formula; space group; case; method; remark; result; experimental value
tetragonal V2MoN; P4/nmm; -; PBEsol+DMFT; -; electronic heat capacity coefficient γ 7.572 mJ/(mol K²); -
Ge–Sb–Se glass (22 at.% Ge, 18 at.% Sb and 60 at.% Se); -; -; r2SCAN+rVV10; a learned potential made the glass; "vibrational entropy at 300 K 5.04 k_B per atom; zero-point energy 25.3 meV/atom"; -
orthorhombic Pd3Pt; Cmmm; -; GGA-PBEsol; -; "lowest optical phonon at the zone centre (negative if imaginary) 105.5 cm⁻¹; mean linear thermal expansion coefficient at 300 K 9.635 10⁻⁶/K; mean Grüneisen parameter at 300 K 2.307; heat capacity at constant pressure at 300 K 102.32 J/(mol K); entropy at 298.15 K 147.16 J/(mol K)"; -
V2Fe; C2/c; on the lattice of Mn2Fe; PBEsol+DMFT; -; electronic heat capacity coefficient γ 11.754 mJ/(mol K²); -
PrMn7O12; R-3; -; r2SCAN+U; -; "energy above hull 12 meV/atom; states at Fermi level 0.11 per eV per atom; unenhanced Sommerfeld coefficient 5.0 mJ/(mol K²); density 5.70 g/cm³; net moment without 4f moments 28.00 μB per formula unit"; -
rhombohedral Bi2Te3; -; -; r2SCAN+rVV10; -; "volume at 300 K 35.49 Å³/atom; density at 300 K 7.49 g/cm³; static bulk modulus 28 GPa; bulk modulus at 0 K 27 GPa; bulk modulus at 300 K 24 GPa; heat capacity at constant pressure at 300 K 124.5 J/(mol K)"; volume = 33.95 Å³/atom (diffraction), density = 7.7 g/cm³ (tetradymite), bulk modulus = 28.1 GPa (powder, equation-of-state fit below 3.2 GPa), heat capacity = 28.8 cal/(mol K) (298 K)
tetragonal Ir2Ru; I4/mmm; -; PBEsol+DMFT; -; electronic heat capacity coefficient γ 6.369 mJ/(mol K²); -
MgNbIrZn; F-43m; -; r2SCAN, quasi-harmonic to first order, at constant pressure, with the electrons' part, if any; -; heat capacity at constant pressure at 300 K by r2SCAN 93.6 J/(mol K); -
cubic Ir7Ti4Si6; Im-3m; -; r²SCAN; -; "energy above hull 39 meV/atom; cohesive energy 6.60 eV/atom; states at Fermi level 0.28 per eV per atom; unenhanced Sommerfeld coefficient 11.1 mJ/(mol K²); density 11.57 g/cm³; formation energy with spin-orbit coupling -0.905 eV/atom"; -
cubic GaRuCrV; F-43m; -; PBEsol+DMFT; -; electronic heat capacity coefficient γ 35.692 mJ/(mol K²); -
tetragonal CoCr8; I4/mmm; +3% (001) biaxial strain; PBEsol+DMFT; -; electronic heat capacity coefficient γ 67.149 mJ/(mol K²); -
tetragonal PdPt3; I4/mmm; -; PBEsol+DMFT; -; electronic heat capacity coefficient γ 18.780 mJ/(mol K²); -
trigonal ZnCuIr; P3m1; -; r²SCAN; -; "energy above hull 104 meV/atom; cohesive energy 4.22 eV/atom; states at Fermi level 0.57 per eV per atom; unenhanced Sommerfeld coefficient 4.02 mJ/(mol K²); density 13.46 g/cm³; formation energy with spin-orbit coupling -0.064 eV/atom"; -
CeVO3; Pnma; -; harmonic phonons (r2SCAN+U, with PBEsol+U's Born charges); -; "vibrational entropy at 298 K by r2SCAN+U 102.0 J/(mol K); harmonic heat capacity at 298 K by r2SCAN+U 99.5 J/(mol K); lowest phonon among the waves that double the cell (negative if imaginary) by r2SCAN+U 68 cm⁻¹; ratio of the lowest phonon gap's upper edge to its lower (1 if there is no gap) by r2SCAN+U 1.02; highest phonon at Γ without the LO shift by r2SCAN+U 676 cm⁻¹; most imaginary phonon (negative, or 0 if there is none) by r2SCAN+U 0 cm⁻¹"; standard entropy = 116.7 J/(mol K) (298 K), heat capacity = 108.6 J/(mol K) (298 K)
cubic SnGaNi; F-43m; -; GGA-PBEsol; -; "lowest optical phonon at the zone centre (negative if imaginary) 151.9 cm⁻¹; mean linear thermal expansion coefficient at 300 K 14.46 10⁻⁶/K; mean Grüneisen parameter at 300 K 1.924; heat capacity at constant pressure at 300 K 73.95 J/(mol K); entropy at 298.15 K 107.64 J/(mol K)"; -
trigonal Mo2C; P-31m; -; PBEsol+DMFT; -; electronic heat capacity coefficient γ 5.439 mJ/(mol K²); Mo2C (alpha-Mo2C, orthorhombic, Pbcn): Sommerfeld coefficient = 6.81 mJ/(mol K²) (polycrystal, nominal composition Mo0.65C0.35, calorimetry)
rhombohedral ScBiSe2; R-3m; -; r2SCAN+rVV10; -; "energy above hull 96 meV/atom; cohesive energy 4.27 eV/atom; states at Fermi level 0.15 per eV per atom; unenhanced Sommerfeld coefficient 1.44 mJ/(mol K²); density 6.29 g/cm³; formation energy with spin-orbit coupling -1.228 eV/atom"; -
monoclinic GaFeLa2O6; P21/c; -; r2SCAN+U; -; "vibrational entropy (50 K) 14 J/(mol K); vibrational entropy (100 K) 54 J/(mol K); vibrational entropy (200 K) 143 J/(mol K); vibrational entropy (298 K) 217 J/(mol K); vibrational entropy (600 K) 373 J/(mol K); vibrational entropy (1000 K) 495 J/(mol K)"; -
tetragonal AlGa4Fe; I4/mcm; +3% uniaxial deformation along [110], cell otherwise fixed; PBEsol+DMFT; -; electronic heat capacity coefficient γ 17.112 mJ/(mol K²); -
stannite-type CdCu2SiTe4; -; -; PET-OMAD-S (machine-learned potential); -; "lowest optical phonon at the zone centre (negative if imaginary) 40.65 cm⁻¹; mean linear thermal expansion coefficient at 300 K 8.457 10⁻⁶/K; mean Grüneisen parameter at 300 K 0.939; heat capacity at constant pressure at 300 K 191.36 J/(mol K); entropy at 298.15 K 328.96 J/(mol K)"; -
rhombohedral In4Cu2Co; R-3m; -; PBEsol+DMFT; -; electronic heat capacity coefficient γ 20.111 mJ/(mol K²); -
CuSn with silver occupying 5 out of 10 copper sites; -; -; r²SCAN; -; "volume change on forming from the elements -0.459 %; heat of formation -0.0110 eV/atom; energy above competing phases 0.020 eV/atom"; -
C40 TaSi2; P6422; -; r²SCAN; -; "energy above hull 0.0 meV/atom; cohesive energy 6.22 eV/atom; states at Fermi level 0.31 per eV per atom; unenhanced Sommerfeld coefficient 2.22 mJ/(mol K²); density 9.11 g/cm³; formation energy with spin-orbit coupling -0.457 eV/atom"; Sommerfeld coefficient = 3.21 mJ/(mol K²) (low-temperature specific heat), density = 9.1 g/cm³ (ceramic, 298 K), formation enthalpy = -27.9 kcal/mol (298 K)
orthorhombic Cu3Ca2Ra2Tl2O10; Imm2; -; r2SCAN+U; -; "states at Fermi level 0.03 per eV per atom; unenhanced Sommerfeld coefficient 1.5 mJ/(mol K²); density 7.71 g/cm³; formation energy with spin-orbit coupling -1.777 eV/atom; states at Fermi level with spin-orbit coupling 0.03 per eV per atom"; -
Al2(Se2O5)(SeO3)2; Pc; -; r²SCAN; -; "isochoric heat capacity (50 K) 46 J/(mol K); isochoric heat capacity (100 K) 121 J/(mol K); isochoric heat capacity (200 K) 235 J/(mol K); isochoric heat capacity (298 K) 303 J/(mol K); isochoric heat capacity (600 K) 382 J/(mol K); isochoric heat capacity (1000 K) 408 J/(mol K)"; -
tetragonal Al4RhNi3; P4/mmm; -; r²SCAN; -; "isochoric heat capacity (50 K) 28.0 J/(mol K); isochoric heat capacity (100 K) 89.6 J/(mol K); isochoric heat capacity (200 K) 155.2 J/(mol K); isochoric heat capacity (298 K) 176.8 J/(mol K); isochoric heat capacity (600 K) 193.6 J/(mol K); isochoric heat capacity (1000 K) 197.6 J/(mol K)"; -
Nb7C2; Pmn21; -; PET-MAD, harmonic, at constant volume, on a structure that the potential relaxed and DFT didn't; -; harmonic heat capacity at 298 K by a learned potential 192.6 J/(mol K); -
marcasite FeS2; Pnnm; under 8 GPa; GGA-PBEsol; -; "lowest optical phonon at the zone centre (negative if imaginary) 216.2 cm⁻¹; mean linear thermal expansion coefficient at 300 K 5.634 10⁻⁶/K; mean Grüneisen parameter at 300 K 1.367; heat capacity at constant pressure at 300 K 59.10 J/(mol K); entropy at 298.15 K 47.10 J/(mol K)"; "FeS2 (Pa-3) at ambient pressure: Grüneisen parameter = 1.47 (derived from expansion, compressibility and heat capacity); FeS2 (marcasite, Pnnm) at ambient pressure: heat capacity = 62 J/(mol K), standard entropy = 53.9 J/(mol K) (298 K); FeS2 (pyrite, Pa-3) at ambient pressure: linear thermal expansion coefficient = 9.13 10⁻⁶/K (313 K)"
orthorhombic ordered Ba0.5Ca0.5RhIn2; Amm2; -; r²SCAN; -; "energy above hull 26 meV/atom; cohesive energy 3.66 eV/atom; states at Fermi level 0.46 per eV per atom; unenhanced Sommerfeld coefficient 4.32 mJ/(mol K²); density 7.26 g/cm³"; -
TiAl; Pnma; -; r²SCAN; -; "energy above hull 23 meV/atom; cohesive energy 4.56 eV/atom; states at Fermi level 0.47 per eV per atom; unenhanced Sommerfeld coefficient 2.20 mJ/(mol K²); density 3.86 g/cm³"; "TiAl (L1_0, P4/mmm): cohesive energy = 4.51 eV per atom; TiAl (P4/mmm): density = 3.91 g/cm³"
amorphous Ge26Si7Te67; -; -; r2SCAN+rVV10; a learned potential made the glass; "vibrational entropy at 300 K 5.50 k_B per atom; zero-point energy 22.7 meV/atom"; -
tetragonal HfMg4Sc5; P4/mmm; -; r²SCAN; -; "energy above hull 19 meV/atom; cohesive energy 3.35 eV/atom; states at Fermi level 0.82 per eV per atom; unenhanced Sommerfeld coefficient 19.3 mJ/(mol K²); density 3.55 g/cm³; formation energy with spin-orbit coupling -0.015 eV/atom"; -